DFT-r2SCAN gives Mo3W [Pm-3n, no. 223] a density of states within about 0.4 eV of the Fermi level of 0.544 states/eV per atom and a highest zone-centre vibration of the computed cell of 265.8 cm⁻¹.
Meep, on r2SCAN predicts that Al2BiSb2 [P3m1, no. 156] (gap: HSE06, wavelength: 365, period: 100, width: 30, height: 150) has a wire-grid extinction ratio at 365 nm of 57.9 dB and a wire-grid transmittance at 365 nm of 57 %.
HSE06+D3(BJ) gives C5H5BrClN [Pca2_1, no. 29] (pressurized to 1 GPa) (remark: doubtful) a hole mass (harmonic mean over directions) of 3.894 m_e.
r2SCAN+rVV10 gives melt-quenched amorphous GeSbTe (atomic ratio Ge:Sb:Te = 34:31:35) (remark: a learned potential made the glass) a density of 5.682 g/cm³, a Young's modulus of 30.744 GPa, a mean coordination of 3.077, a mean bond length of 2.722 Å and a formation energy of 0.083 eV/atom.
DFT-r2SCAN predicts that La2CoGa10 [I4/mmm, no. 139] has an interband ε2 (0.5 eV) of 89, an interband ε2 (0.75 eV) of 45, an interband ε2 (1 eV) of 32, an interband ε2 (1.25 eV) of 29, an interband ε2 (1.5 eV) of 35 and an interband ε2 (2 eV) of 31.
r2SCAN+rVV10 gives melt-quenched amorphous Hf23.4Ga9.4Zr2.1O65.1 (remark: a learned potential made the glass; this method failed its lab check; its conductivities tend to be low) a Allen-Feldman thermal conductivity (600 K) of 0.981 W/(m K).
HISS+SOC predicts that MgAu2SnTe4 [I-4, no. 82] has a calculated band gap of 0.45 eV.
DFT-r2SCAN predicts that Pt10PbGe [P-1] has a lowest optical phonon at the zone centre (negative if imaginary) of 39.71 cm⁻¹.
DFT-r2SCAN predicts that SmZrF7 [P2_1, no. 4] (remark: 4f levels left out) has an energy above hull of 27 meV/atom and a density of 4.27 g/cm³.
DFT-r2SCAN predicts that Mg5Ag2Ga [Pbam] has a shear modulus of 23.9 GPa, a Young's modulus of 62.8 GPa, a Poisson ratio of 0.31, a density of 4.42 g/cm³, a hydrostatic bulk modulus of 55.3 GPa and a universal anisotropy index of 1.5.
DFT-r2SCAN predicts that MnRh3Ga4 [P4/mmm] has a field gradient Vzz (Mn) of 3.08 ×10²¹ V/m², a field gradient's asymmetry (Mn) of 0.00, a quadrupole coupling size (Mn) of 24.6 MHz and a highest NQR line (Mn) of 7.38 MHz.
DFT-r2SCAN gives Rh2Pd3Pt2 [C2/m] a volume of 14.8 Å³ per atom.
the Boltzmann equation for a metal (r2SCAN, scaled by Ziman's formula, with PBEsol's spin-orbit correction) gives HfNb2C3 [P-3m1, no. 164] (spin-orbit: if heavy) a phonon-limited resistivity at 77 K by Ziman's formula in r2SCAN, with any correction for spin-orbit coupling of 3.25 μΩ cm.
DFT-r2SCAN predicts that fcc La [Fm-3m] has a volume of 37.0 Å³ per atom. In the lab, it shows a volume of 37.13 Å³/atom (diffraction).
DFT-r2SCAN gives MgZnTe2 [P-4m2, no. 115] ((001) plane strained biaxially by -2.25%, remaining dimensions unchanged) a mean distance to the nearest neighbour of 2.670 Å, a shortest distance from Te to its first shell of neighbours of 2.627 Å and a longest distance from Te to its first shell of neighbours of 2.741 Å.
r2SCAN + spin-orbit coupling gives V4Cr2Ga [R-3m] a magnetic anisotropy constant of 0.27 MJ/m³ and a magnetic anisotropy energy of 0.027 meV per magnetic atom.